crystal, symmetry, system, expt., functional, remark, result
orthorhombic BaPt₂Ga₄, #71, -, -, PBEsol + SOC, -, phonon energy below which half of the resistivity at 77 K lies 9.9 meV
triclinic BaBeNpN₃, #2, -, -, r2SCAN, -, magnetic moment 0.3 μB/atom
orthorhombic Ba₄InSn₃, #25, -, -, r2SCAN, -, interband ε2 (3 eV) 12; interband ε2 (5 eV) 5.2
orthorhombic InAl₂P₃, #44, -, -, r2SCANh, without LO-TO splitting, highest zone-center phonon 447 cm-1
orthorhombic NbCrB₄, #71, -, -, r2SCAN, -, "electrons per atom (filled shells, Nb 4d) 4.1; band centre from the Fermi level (filled shells, Nb 4d) -4.46 eV; electrons per atom (filled shells, Cr 3d) 5.0; band centre from the Fermi level (filled shells, Cr 3d) -2.55 eV; electrons per atom (filled shells, B 2p) 2.5; band centre from the Fermi level (filled shells, B 2p) -5.78 eV"
B1 MgO(100)/cubic HfN(100) interface, -, -, -, r2SCAN+rVV10, this method missed its lab check, static permittivity of the film along the normal 9.81
monoclinic SrHfGe₂O₇, #5, -, -, r2SCAN, -, static dielectric constant 12
monoclinic Ge(SeO₃)₂, #14, "missing O atom (V_O), at (0.28, 0.16, 0.98) on a 4e lattice site", -, DD-RSH-CAM, further charges may be stable, transition level above valence band (+2/+1) 2.63 eV; transition level below conduction band (+2/+1) 5.18 eV; transition level above valence band (+1/0) 3.89 eV; transition level below conduction band (+1/0) 3.91 eV; transition level above valence band (0/-2) 6.09 eV; transition level below conduction band (0/-2) 1.72 eV
orthorhombic Ba₂CuGeSi₂, #69, -, -, r2SCAN, -, reflectance (450 nm) 39 %; reflectance (550 nm) 43 %; reflectance (633 nm) 40 %; reflectance (650 nm) 39 %
cubic MgSe, #217, -, -, HSE06, -, volume 33 Å³/atom
orthorhombic Cs₅As₂Cl₂, #64, -, -, r2SCAN+rVV10, -, mean Bader basin volume (Cs) 39.8 Å³; mean Bader basin volume (As) 42.6 Å³; mean Bader basin volume (Cl) 38.6 Å³
TlBa2PaO6, C2/m, -, -, r2SCAN, -, "electrons per atom (filled shells, Tl 6s) 0.8; band centre from the valence band top (filled shells, Tl 6s) -5.47 eV; electrons per atom (filled shells, Tl 6p) 0.8; band centre from the valence band top (filled shells, Tl 6p) -3.07 eV; electrons per atom (filled shells, Ba 5p) 5.9; band centre from the valence band top (filled shells, Ba 5p) -11.19 eV"
trigonal Pd₃TeSSe₄, #156, -, -, LDA, -, reflectance at 589 nm 73.70 %; refractive index at 589 nm 2.229; extinction coefficient at 589 nm 4.844; refractive index at 193 nm 1.668; extinction coefficient at 193 nm 1.129
tetragonal CuTlSe₂, #122, -, -, PBEsol, -, elastic constant C44 27.37 GPa; highest zone-centre vibration of the computed cell 203.2 cm⁻¹; Poisson's ratio (Hill average) 0.349; longitudinal speed of sound in a polycrystal 3.408 km/s; transverse speed of sound in a polycrystal 1.641 km/s; elastic Debye temperature 187.4 K
tetragonal MoCoPd₂, #123, -, -, EAM (force field), -, elastic constant C44 72.18 GPa; Poisson's ratio (Hill average) 0.401; longitudinal speed of sound in a polycrystal 4.548 km/s; transverse speed of sound in a polycrystal 1.851 km/s; elastic Debye temperature 255.8 K
orthorhombic Ba₅(BO₃)₃F, #62, -, -, r2SCAN, -, "rms displacement at 298 K (Ba, a) 0.103 Å; rms displacement at 298 K (Ba, b) 0.100 Å; rms displacement at 298 K (Ba, c) 0.094 Å; rms displacement at 298 K (B, a) 0.094 Å; rms displacement at 298 K (B, b) 0.096 Å; rms displacement at 298 K (B, c) 0.089 Å"
tetragonal SrCaCuO₂Cl₂, #107, -, -, r2SCAN+U, -, mean Bader charge (Sr) 1.60 e; mean Bader charge (Ca) 1.60 e; mean Bader charge (Cu) 1.09 e; mean Bader charge (O) -1.33 e; mean Bader charge (Cl) -0.82 e
tetragonal Sr₂PdAu₃Al₄, #115, -, -, r2SCAN, -, plasma energy 4.8 eV; root mean square Fermi speed 0.65 ×10⁶ m/s; states of both spins at Fermi level 0.43 per eV per atom; electron phonon coupling lambda 0.48; transport electron phonon coupling 0.50; phonon energy below which half of the transport coupling lies 8.9 meV
monoclinic BaIn₂UBr₈, #10, -, -, r2SCAN+U, -, magnetisation 0.047 T
trigonal AgAsTeO₆, #163, "Mo on the As site (Mo_As), chemical potentials set by the host's decomposition products", -, r2SCAN with HSE06 band edges, -, formation energy with Fermi level at valence band top (charge 0) 1.36 eV; formation energy with Fermi level at valence band top (charge -1) 3.96 eV
α-Ga2O3, R-3c, -, "electronic permittivity 3.69 (α, corundum); Ga2O3 (R-3c): refractive index 2.01 (film, 269 nm, at 633 nm, spectroscopic ellipsometry)", HSE06, -, electronic permittivity 3.84; refractive index 1.96; birefringence 0.028; reflectance below the gap 0.105; electronic polarisability 5.60 Å³ per formula unit
Ca2LaInN, P4/mmm, -, -, r2SCAN+rVV10, -, site moments (La) 0.03 μB; site moments (In) 0.17 μB
FeB, Cmcm, at 600 K, -, r2SCAN, "metallic, and in good metals electrons carry most of the heat; the lattice part leaves out scattering by electrons, so may be too high", lattice thermal conductivity (a) 24 W/(m K); lattice thermal conductivity (b) 26 W/(m K); lattice thermal conductivity (c) 27 W/(m K)
tetragonal Ir₃Cu₅, #99, -, -, PBEsol, -, density of states within about 0.2 eV of the Fermi level 0.975 states/eV per atom
cubic Sr₄P₂Te, #227, -, -, r2SCAN+rVV10 and r2SCAN, -, electron Frohlich coupling 1.52; electron polaron binding 39 meV; electron polaron mass 0.59 m_e; hole Frohlich coupling 3.95; hole polaron binding 106 meV; mean longitudinal polar phonon 25 meV
cubic GeTe(100) deposited on cubic IrP₃(100), -, -, -, r2SCAN+rVV10 with HSE06 band edges, -, valence offset (film less substrate) -0.196 eV; conduction offset (film less substrate) -0.610 eV
a-(Al₂O₃)₀.₉₄(Nb₂O₅)₀.₀₆, -, -, -, r2SCAN, a learned potential made the glass, static dielectric constant 8.96
monoclinic Co₂PdNi₆, #12, -, -, PBEsol, -, density of states within about 0.2 eV of the Fermi level 1.233 states/eV per atom; spin polarisation near the Fermi level -73.51 %; shear modulus (Hill average) 104.9 GPa; Young's modulus (Hill average) 272.6 GPa; largest spin moment on one atom 1.810 μB; Poisson's ratio (Hill average) 0.299
tetragonal LaRuBN(110) slab, #129, "Ru-terminated, with LaBN beneath", -, r2SCAN, -, work function 3.4 eV
baghdadite (Ca₃ZrSi₂O₉), -, -, -, r2SCAN, -, field gradient Vzz (Zr) 11.3 ×10²¹ V/m²; field gradient's asymmetry (Zr) 0.53; quadrupole coupling size (Zr) 48.2 MHz; highest NQR line (Zr) 13.8 MHz
CuPt-type InGaP₂, -, "Cr on the Ga site (Cr_Ga), in the growth regime where the defect forms most readily", -, r2SCAN with HSE06 band edges, -, formation energy with Fermi level at valence band top (charge +1) 1.19 eV; formation energy with Fermi level at valence band top (charge 0) 1.29 eV; formation energy with Fermi level at valence band top (charge -1) 2.16 eV; formation energy with Fermi level at valence band top (charge -2) 3.90 eV
orthorhombic La(CN₂)F, #63, -, -, r2SCAN shifted to the HSE06 gap, -, refractive index at long wavelengths 2.01; electronic permittivity 4.02; refractive index at 589 nm 2.05; birefringence at long wavelengths 0.423; birefringence at 589 nm 0.470; Abbe number 29